Calculated properties

1. AcFeHSi (P4/nmm): r2SCAN meta-GGA largest atom-resolved magnetic moment 2.51 μB, μ_0M_s 0.00 T, magnitude of the spin polarization at the Fermi level 0.00 %, energy by which FM order is favored over the best competing order -119 meV per magnetic atom
2. Bi<sub>2</sub>O<sub>5</sub>Sn<sub>2</sub> (P2<sub>1</sub>): r2SCAN+rVV10 ΔE<sub>f</sub> -1.50 eV atom⁻¹
3. C<sub>20</sub>H<sub>14</sub>F<sub>4</sub>O<sub>4</sub> (P-1): r2SCAN+rVV10 shifted to the HSE06 gap n (λ = 589 nm, E at 26° to a) 1.51, principal refractive index at 589 nm (axis inclined 24° to c) 1.83, index of refraction at 52° to the b-axis for a wavelength of 589 nm 2.14
4. BaCu<sub>2</sub>Te<sub>2</sub> (I4/mmm): r2SCAN+rVV10 Cu NQCC (absolute value) 0.424 MHz, highest pure quadrupole resonance frequency of copper 0.212 MHz, zz component of the Te electric-field-gradient tensor in its principal axis system 0.85 ×10²¹ V/m², asymmetry parameter of the electric field gradient at Te 0.00
5. Ga<sub>2</sub>Pd<sub>4</sub>Sc<sub>3</sub> (C2/m): r2SCAN meta-GGA mean Bader basin volume V<sub>Bader</sub> of Sc 11.3 Å^3, mean Bader basin volume V<sub>Bader</sub> of Pd 22.4 Å^3, mean Bader basin volume V<sub>Bader</sub> of Ga 17.0 Å^3
6. AsGaO<sub>3</sub> (P4mm): r2SCAN+D3(BJ) CBM effective mass 0.32 m_e
7. Ca2V2O7 (C2/m), O vacancy, site 2c at 0 0 0.5, in the growth that favours it most: r2SCAN with HSE06 band edges (remark: further charges may be stable) formation energy in the +2 charge state with the Fermi level at the valence band maximum -5.59 eV, formation energy in the +1 charge state with the Fermi level at the valence band maximum -2.18 eV, formation energy in the 0 charge state with the Fermi level at the valence band maximum 2.13 eV
8. F<sub>2</sub>SnV (C2/m): r2SCAN+U+rVV10 g(E<sub>F</sub>) 0.17 per eV per atom
9. C6H14Cl2N2O2Zn (P-1): r2SCAN+SOC r2SCAN-calculated gap including spin-orbit effects 4.70 eV
10. Fe<sub>5</sub>Ge (P-3m1): PBEsol+DMFT at 600 K with a fixed double counting, paramagnetic DMFT gap in the paramagnetic phase 0.0 eV, max. local √⟨m_z²⟩ (DMFT) 2.62 μB, maximum persistent local moment μ<sub>loc</sub> (one Cartesian component, paramagnetic DMFT) 2.34 μB
11. nevskite (BiSe), +1.5% uniaxial strain along [1-100], other dimensions held: rVV10 strain-induced change in total energy 1.489 meV/atom, uniaxial stress σ (positive in tension) 1.075 GPa
12. GaAlO3 (R32), holes: HSE06+SOC 300 K Seebeck coefficient when doped to 1e+18 carriers per cubic centimeter 730 uV/K, 300 K Seebeck coefficient when doped to 1e+19 carriers per cubic centimeter 532 uV/K, 300 K Seebeck coefficient when doped to 1e+20 carriers per cubic centimeter 336 uV/K, 300 K Seebeck coefficient when doped to 1e+21 carriers per cubic centimeter 156 uV/K
13. Nb<sub>2</sub>O<sub>6</sub>Sr (Pbcn): HSE06 hybrid DFT computed bandgap energy 5.35 eV [experimental value: Nb2O6Sr (P21/c): band gap = 4.18 eV (powder, UV-vis diffuse reflectance absorption edge)]
14. KNa2CuO2 (I4mm), (110) surface, ending in half a plane of Na over KCuO2, from the bulk band edges: HSE06 hybrid DFT surface electron affinity χ -0.64 eV
15. Sn3Ge3Si2 (Pm), As substituting for Sn (next to 2 Ge, 1 Si and 1 Sn), 1 in 12: r2SCAN meta-GGA cell parameter a 7.271 Å, unit-cell parameter b 4.205 Å, c lattice constant 7.262 Å, avg. dopant–NN distance (4 neighbors) 2.530 Å, atomic volume change ΔΩ/Ω<sub>0</sub> -0.824 %
16. CaLa<sub>4</sub>Te<sub>5</sub>(1 1 0) slab (I4/mmm), 12.7 Å film: DFT (PBEsol) surface energy 0.46 J/m2
17. Ca<sub>2</sub>GeS<sub>4</sub>Sn (Cm): r2SCAN meta-GGA computed bandgap energy 0.72 eV
18. Pb2O(SeO4) (C2/m): r2SCAN meta-GGA u<sub>rms</sub>(Pb) along a at 298 K 0.114 Å, b-axis RMS displacement of Pb at 298 K 0.136 Å, root-mean-square displacement of lead along the c axis at 298 K 0.118 Å, u<sub>rms</sub>(Se) along a at 298 K 0.094 Å, b-axis RMS displacement of Se at 298 K 0.126 Å, root-mean-square displacement of selenium along the c axis at 298 K 0.114 Å
19. orthorhombic BeO<sub>2</sub>H<sub>2</sub>(101) with a hexagonal ruthenium(0001) overlayer: r2SCAN+rVV10 with HSE06 band edges (remark: this method failed a lab check: a barrier's change between two metals on one substrate) φ<sub>Bn</sub> 2.77 eV, φ<sub>Bp</sub> 4.84 eV
20. AlB<sub>2</sub>Rh<sub>5</sub>Sc<sub>2</sub> (P4/mbm), electron transport: r2SCAN+SOC (remark: The undoped crystal's own electrons and holes change the coefficient by 10 μV/K or more up to 10²¹ per cm³ at 300 K, up to 10²¹ at 600 K and up to 10²¹ at 900 K, and the second set's often at heavier doping and lower temperature too. Those values, of which some even have their sign reversed, hang on the overlap, and on giving electrons and holes the same relaxation time. r2SCAN can close a real gap. HSE06 gives these bands no gap) 900 K Seebeck coefficient when doped to 1e+18 carriers per cubic centimeter 28 uV/K, 900 K Seebeck coefficient when doped to 1e+19 carriers per cubic centimeter 28 uV/K, 900 K Seebeck coefficient when doped to 1e+20 carriers per cubic centimeter 28 uV/K, 900 K Seebeck coefficient when doped to 1e+21 carriers per cubic centimeter 15 uV/K
21. AlLa<sub>2</sub>Ni<sub>2</sub> (C2/c): r2SCAN meta-GGA perceptual lightness L* 80, color coordinate a* 0.00, yellowness (b*) -1, CIELAB chroma C* 1
22. Cu<sub>3</sub>LiTe<sub>4</sub>Ti (P-43m), +3% biaxial strain in the (111) plane: r2SCAN meta-GGA lowest Γ-point phonon frequency excluding acoustic modes (imaginary reported as negative) 60.15 cm⁻¹, mean clamped-ion dielectric constant 8.241, n<sub>avg</sub> (long-wavelength limit, mean over directions) 2.871
23. CaSeTe<sub>3</sub>Zn<sub>3</sub> (R3m), at 2 GPa: r2SCAN meta-GGA lowest Γ-point phonon frequency excluding acoustic modes (imaginary reported as negative) 14.07 cm⁻¹, mean clamped-ion dielectric constant 6.539, n<sub>avg</sub> (long-wavelength limit, mean over directions) 2.557
24. O<sub>3</sub>VZn(0 1 0) slab (Cmcm), O termination above ZnV: r2SCAN+U offset of occupied surface levels above the VB edge 0.48 eV, tensile surface stress τ averaged over in-plane directions -1.5 N/m
25. Al<sub>2</sub>BiSe<sub>5</sub> (P1): r2SCAN+rVV10 computed bandgap energy 0.58 eV
26. AuNb<sub>3</sub>Pd (I4mm): r2SCAN meta-GGA average Bader charge of Nb 0.52 e, average Bader charge of Pd -0.69 e, average Bader charge of Au -0.87 e
27. YFeRuSi2 (I-4m2): r2SCAN meta-GGA Y 4d projected DOS at the Fermi level (states/eV per Y atom) 0.41, Fe 3d projected DOS at the Fermi level (states/eV per Fe atom) 1.05, Ru 4d projected DOS at the Fermi level (states/eV per Ru atom) 0.54, Si 3p projected DOS at the Fermi level (states/eV per Si atom) 0.12
28. La5Ge3P (P63/mcm): r2SCAN meta-GGA n(La 5d) per atom summed over filled states 1.9, n(La 4f) per atom summed over filled states 0.2, La 4f-band center vs. E<sub>F</sub> (occupied states) -1.27 eV, n(Ge 4s) per atom summed over filled states 1.4, Ge 4s-band center vs. E<sub>F</sub> (occupied states) -7.59 eV, n(Ge 4p) per atom summed over filled states 3.1
29. CoNbTi<sub>3</sub> (C2/m): r2SCAN meta-GGA magnetic moment at the Nb site -0.03 μB, magnetic moment at the Co site 1.30 μB
30. Pd<sub>4</sub>SbTe (Cmc2<sub>1</sub>): r2SCAN meta-GGA perceptual lightness L* 80, color coordinate a* 3, yellowness (b*) 7, CIELAB chroma C* 8
31. C<sub>5</sub>Sc<sub>8</sub>(2 0 -1) slab (C2/m): r2SCAN meta-GGA work function Φ 3.97 eV
32. AsO<sub>6</sub>SbSr (P312), at 600 K: r2SCAN meta-GGA median group speed of heat-carrying modes in the direction of poorest heat conduction 1.8 km/s, median relaxation time τ of the heat carriers in the most thermally resistive direction 6.2 ps